Calculated properties

Within r²SCAN+rVV10, CdDy₃C (Pm3̄m) is found to have a calculated density of 8.65 g/cc and a DOS(EF) of 0.56 per eV per atom. Mo₃TlS₃ (P6₃/m) was studied in r²SCAN+rVV10, where its calculated density equals 6.80 g/cc, its energy above the lowest-energy combination of other phases equals -25 meV atom⁻¹ and its crystal binding energy relative to isolated atoms equals 4.90 eV per atom. VCu₂LiO₄ (I4̄2m) (temperature: 900, carriers: electrons, doping: 19) was studied in r²SCAN's bands with HSE06's correction to the gap (with spin-orbit coupling), where its theoretical band gap with SOC equals 2.14 eV. Within the Bethe-Salpeter equation (on r²SCAN's bands), ScNaK₂O₃ (Cmme) is found to have a total oscillator strength of the lowest bright exciton of 0.55 per nm³, a singlet–triplet energy gap ΔEST of 108.7 meV, an oscillator strength f of the lowest-energy bright exciton, maximized over light polarization of 1.7 per nm³, an Eb^BSE (lowest singlet exciton) of 0.784 eV, an energy of the first bright exciton relative to the lowest singlet exciton of 97 meV and an E(first non-dark singlet) − E(S1) of 97 meV. Within r²SCAN+rVV10, ThClF₃ (C2/m) is found to have a net magnetic moment μ of 0.00 Bohr magnetons per atom. Within r²SCAN+rVV10, OsOF4 (P212121) is found to have a theoretical Kane energy at the minimum direct band gap of 0.00 eV. Within r²SCAN, IrAuCd2H2 (P4/mmm) is found to have a calculated density of 12.89 g/cc, a crystal binding energy relative to isolated atoms of 2.88 eV per atom and a DOS(EF) of 0.21 per eV per atom. SrCd2Ge2 (I4/mmm) was studied in PBEsol, where its theoretical VBM–CBM gap equals 0.00 eV. Within r²SCAN+rVV10, LaI9 (R-3c) is found to have a calculated density of 4.44 g/cc and a crystal binding energy relative to isolated atoms of 2.31 eV per atom. ordered Cs₀.₅Rb₀.₅Br₃ (I422) was studied in r²SCAN with independent particles and HSE06's gap, where absorption reaches 1 per μm, where its absorption onset (α = 1 μm⁻¹) equals 3.11 eV. Within r²SCAN+rVV10, ScAgSe₂ (P6₃mc) is found to have an E_f of -1.26 eV per atom. Within PBEsol, La2O2Te (I4/mmm) is found to have a mean atomic volume of 21.6 Å³ per atom. In experiments on it, the volume is 22.13 Å³/atom (diffraction). Within r²SCAN+rVV10, covellite CuS is found to have a calculated density of 4.80 g/cc, a crystal binding energy relative to isolated atoms of 3.89 eV per atom and a DOS(EF) of 0.27 per eV per atom. In experiments on it, the density is 4.6 g/cm³ (covellite) and the cohesive energy is 670.2 kJ/mol (standard enthalpy of atomisation at 298 K). InMg₂Li₂ (R3̄m) was studied in r²SCAN, from the optical spectrum, where its ħω_p (Drude) equals 5.24 eV. CsSiBO₄ (P6₃mc) was studied in PBE, where its mean atomic volume equals 13.4 Å³ per atom. Within r²SCAN, BiInLi (F4̄3m) is found to have a mean atomic volume of 24.9 Å³ per atom.